- CsAgSiF$_6$ (space group P312, No. 149): r2SCAN shifted to the HSE06 gap n(0) 1.40, high-frequency dielectric constant 1.97, RI at 589 nm 1.41, Δn (long-wavelength limit) 0.004, 589 nm birefringence 0.004, V-number 90
- RaSrPo$_2$ (space group R$\bar{3}$m, No. 166): r2SCAN+rVV10 shifted to the HSE06 gap n(0) 2.51, high-frequency dielectric constant 6.31, RI at 589 nm 2.87, Δn (long-wavelength limit) 0.016, 589 nm birefringence 0.047, energy at which direct absorption first reaches 1 per micrometre 2.29 eV
- Bi2O2IBr (space group P4mm): r2SCAN+rVV10 shifted to the HSE06 gap n(0) 2.55, high-frequency dielectric constant 6.48, RI at 589 nm 2.70, Δn (long-wavelength limit) 0.213, 589 nm birefringence 0.259, energy at which direct absorption first reaches 1 per micrometre 2.99 eV
- Au$_3$F$_8$ (space group P2$_1$/c, No. 14): r2SCAN+rVV10 shifted to the HSE06 gap n(0) 1.88, high-frequency dielectric constant 3.54, RI at 589 nm 1.95, Δn (long-wavelength limit) 0.336, 589 nm birefringence 0.391, V-number 14
- copper(I) azide (space group I4$_1$/amd, No. 141): r2SCAN+rVV10 shifted to the HSE06 gap n(0) 2.57, high-frequency dielectric constant 6.60, RI at 589 nm 2.95, Δn (long-wavelength limit) 1.078, 589 nm birefringence 1.236, energy at which direct absorption first reaches 1 per micrometre 2.08 eV
- YH$_2$Cl (space group R$\bar{3}$m, No. 166): r2SCAN+rVV10 shifted to the HSE06 gap n(0) 2.17, high-frequency dielectric constant 4.72, RI at 589 nm 2.32, Δn (long-wavelength limit) 0.196, 589 nm birefringence 0.309, energy at which direct absorption first reaches 1 per micrometre 2.66 eV
- PaVSiO$_6$ (space group P312, No. 149): r2SCAN shifted to the HSE06 gap n(0) 2.13, high-frequency dielectric constant 4.52, RI at 589 nm 2.21, Δn (long-wavelength limit) 0.009, 589 nm birefringence 0.023, V-number 14
- CrSnIrO$_6$ (space group P4$_2$nm, No. 102): r2SCAN+U shifted to the HSE06 gap n(0) 2.93, high-frequency dielectric constant 8.60, RI at 589 nm 3.12, Δn (long-wavelength limit) 0.023, 589 nm birefringence 0.563, energy at which direct absorption first reaches 1 per micrometre 1.17 eV
- Na$_4$Rh$_3$IrS$_8$ (space group R$\bar{3}$m, No. 166): r2SCAN shifted to the HSE06 gap n(0) 2.95, high-frequency dielectric constant 8.70, RI at 589 nm 3.57, Δn (long-wavelength limit) 0.550, 589 nm birefringence 0.759, energy at which direct absorption first reaches 1 per micrometre 1.95 eV
- Cu5O2(SeO3)2Cl2 (space group P21/c): r2SCAN shifted to the HSE06 gap n(0) 2.09, high-frequency dielectric constant 4.39, RI at 589 nm 2.21, Δn (long-wavelength limit) 0.097, 589 nm birefringence 0.124, V-number 10
- Ba$_2$Pd(AsO$_4$)$_2$ (space group C2/m, No. 12): r2SCAN shifted to the HSE06 gap n(0) 1.74, high-frequency dielectric constant 3.04, RI at 589 nm 1.77, Δn (long-wavelength limit) 0.078, 589 nm birefringence 0.089, V-number 41
- RbTlAgF3 (space group P21/m): r2SCAN shifted to the HSE06 gap n(0) 2.01, high-frequency dielectric constant 4.02, RI at 589 nm 2.16, Δn (long-wavelength limit) 0.325, 589 nm birefringence 0.511, energy at which direct absorption first reaches 1 per micrometre 3.02 eV
- RbK2TiCl6 (space group P1): r2SCAN+U+rVV10 shifted to the HSE06 gap n(0) 1.64, high-frequency dielectric constant 2.68, RI at 589 nm 1.67, Δn (long-wavelength limit) 0.017, 589 nm birefringence 0.020, energy at which direct absorption first reaches 1 per micrometre 4.63 eV
- Na$_2$TcCl$_2$F$_4$ (space group C2/m, No. 12): r2SCAN shifted to the HSE06 gap n(0) 1.66, high-frequency dielectric constant 2.76, RI at 589 nm 1.70, Δn (long-wavelength limit) 0.254, 589 nm birefringence 0.293, V-number 27
- bismuth octaborate (space group P$\bar{1}$, No. 2): r2SCAN shifted to the HSE06 gap + SOC n(0) 1.73, high-frequency dielectric constant 3.00, RI at 589 nm 1.76, Δn (long-wavelength limit) 0.104, 589 nm birefringence 0.111, V-number 38
- Ba$_2$Zn(PO$_4$)$_2$ (space group C2/m, No. 12): r2SCAN shifted to the HSE06 gap n(0) 1.63, high-frequency dielectric constant 2.65, RI at 589 nm 1.64, Δn (long-wavelength limit) 0.021, 589 nm birefringence 0.022, V-number 67
- Ca$_3$Rh$_2$(SeO$_3$)$_6$ (space group R$\bar{3}$c, No. 167): r2SCAN shifted to the HSE06 gap n(0) 1.96, high-frequency dielectric constant 3.85, RI at 589 nm 2.01, Δn (long-wavelength limit) 0.100, 589 nm birefringence 0.106, V-number 25
- Cs2KNbPo4 (space group I-42m): r2SCAN+rVV10 shifted to the HSE06 gap n(0) 2.52, high-frequency dielectric constant 6.37, RI at 589 nm 3.08, Δn (long-wavelength limit) 0.032, 589 nm birefringence 0.046, energy at which direct absorption first reaches 1 per micrometre 1.54 eV
- Ac2GeCl2 (space group P-3m1): r2SCAN+rVV10 shifted to the HSE06 gap n(0) 3.00, high-frequency dielectric constant 9.00, RI at 589 nm 2.80, Δn (long-wavelength limit) 0.389, 589 nm birefringence 0.590, energy at which direct absorption first reaches 1 per micrometre 1.12 eV
- NaTlMoCl$_6$ (space group P$\bar{3}$1c, No. 163): r2SCAN+U+rVV10 shifted to the HSE06 gap n(0) 1.94, high-frequency dielectric constant 3.78, RI at 589 nm 2.02, Δn (long-wavelength limit) 0.002, 589 nm birefringence 0.088, energy at which direct absorption first reaches 1 per micrometre 1.64 eV
- Ca$_2$ScWO$_6$ (space group P2$_1$/c, No. 14): r2SCAN+U shifted to the HSE06 gap n(0) 2.22, high-frequency dielectric constant 4.91, RI at 589 nm 1.86, Δn (long-wavelength limit) 0.045, 589 nm birefringence 0.315, energy at which direct absorption first reaches 1 per micrometre 1.64 eV
- TbTmCF$_2$ (space group P3m1, No. 156): r2SCAN shifted to the HSE06 gap n(0) 2.47, high-frequency dielectric constant 6.13, RI at 589 nm 3.12, Δn (long-wavelength limit) 0.252, 589 nm birefringence 0.883, energy at which direct absorption first reaches 1 per micrometre 2.14 eV
- Na$_4$Ba$_3$P$_4$ (space group Immm, No. 71): r2SCAN+rVV10 shifted to the HSE06 gap n(0) 2.70, high-frequency dielectric constant 7.31, RI at 589 nm 3.12, Δn (long-wavelength limit) 0.118, 589 nm birefringence 0.089, energy at which direct absorption first reaches 1 per micrometre 1.61 eV
- Mg5MnSb4 (space group P3m1): r2SCAN+rVV10 shifted to the HSE06 gap n(0) 3.54, high-frequency dielectric constant 12.6, RI at 589 nm 4.57, Δn (long-wavelength limit) 0.197, 589 nm birefringence 0.836, energy at which direct absorption first reaches 1 per micrometre 1.29 eV
- Na2BaOTe (space group P4/mmm): r2SCAN+rVV10 shifted to the HSE06 gap n(0) 2.08, high-frequency dielectric constant 4.34, RI at 589 nm 2.18, Δn (long-wavelength limit) 0.034, 589 nm birefringence 0.057, energy at which direct absorption first reaches 1 per micrometre 3.12 eV
- Mn$_3$Fe$_2$Ge$_3$O$_{12}$ garnet: r2SCAN+U shifted to the HSE06 gap n(0) 1.99, high-frequency dielectric constant 3.95, RI at 589 nm 2.05, V-number 19, energy at which direct absorption first reaches 1 per micrometre 3.40 eV, calculated offset of the absorption onset above the band gap 0.15 eV [expt.: refractive index = 2.044 (at 589 nm)]
- CaInF5 (space group Immm): r2SCAN shifted to the HSE06 gap n(0) 1.40, high-frequency dielectric constant 1.97, RI at 589 nm 1.41, Δn (long-wavelength limit) 0.017, 589 nm birefringence 0.017, V-number 86
- CsNaZnH$_4$ (space group P2$_1$/m, No. 11): r2SCAN shifted to the HSE06 gap n(0) 1.75, high-frequency dielectric constant 3.05, RI at 589 nm 1.79, Δn (long-wavelength limit) 0.016, 589 nm birefringence 0.016, V-number 24
- magnesium tungstate (space group Pbcn, No. 60): r2SCAN shifted to the HSE06 gap n(0) 2.11, high-frequency dielectric constant 4.45, RI at 589 nm 2.17, Δn (long-wavelength limit) 0.152, 589 nm birefringence 0.165, V-number 26 [expt.: MgWO4 (P2/c): refractive index = 2.0478 (at 633 nm, middle principal value, prism coupler)]
- Ba$_3$V$_4$O$_{13}$ (space group C2/c, No. 15): r2SCAN shifted to the HSE06 gap n(0) 1.91, high-frequency dielectric constant 3.63, RI at 589 nm 1.95, Δn (long-wavelength limit) 0.057, 589 nm birefringence 0.062, V-number 27
- Na$_2$YAcSe$_4$ (space group P2/m, No. 10): r2SCAN+rVV10 shifted to the HSE06 gap n(0) 2.32, high-frequency dielectric constant 5.37, RI at 589 nm 2.46, Δn (long-wavelength limit) 0.115, 589 nm birefringence 0.150, V-number 11
- Ba2CuAgAs2 (space group P-6m2): r2SCAN+rVV10 shifted to the HSE06 gap n(0) 3.36, high-frequency dielectric constant 11.3, RI at 589 nm 4.14, Δn (long-wavelength limit) 0.660, 589 nm birefringence 0.859, energy at which direct absorption first reaches 1 per micrometre 0.84 eV